* cerium monoantimonide in P4/mmm, #123: r²SCAN+rVV10 d ln M/d ln V 0.51, B 60.5 GPa [experiment: CeSb (Fm-3m): bulk modulus = 71.5 GPa (powder, high-pressure X-ray diffraction)]
* B2Ir5Sc2V in P4/mbm, #127: DFT-r2SCAN d ln M/d ln V 1.32, B 251 GPa
* Sc5Co4Ag in P4/mmm: DFT-r2SCAN d ln M/d ln V 1.78, B 94.7 GPa
* Ni5TiZn4 in P4/mmm, #123: DFT-r2SCAN d ln M/d ln V 0.99, B 169 GPa
* CrFeIr2 in Pmm2, #25: DFT-r2SCAN d ln M/d ln V 1.40, B 223 GPa
* Mn3Pd5 in P4/mmm, #123: DFT-r2SCAN d ln M/d ln V 0.39, B 149 GPa
* Fe4Hf3V in P4/mmm, #123: DFT-r2SCAN d ln M/d ln V 4.75, B 119 GPa
* Al2Fe2IrPtTi2 in P-4m2, #115: DFT-r2SCAN d ln M/d ln V 3.88, B 186 GPa
* Fe8Hf3Zn in R3m, #160: DFT-r2SCAN d ln M/d ln V 1.14, B 142 GPa
* La21Fe8C12Bi7 in Fm-3m: DFT-r2SCAN d ln M/d ln V 1.29, B 61.3 GPa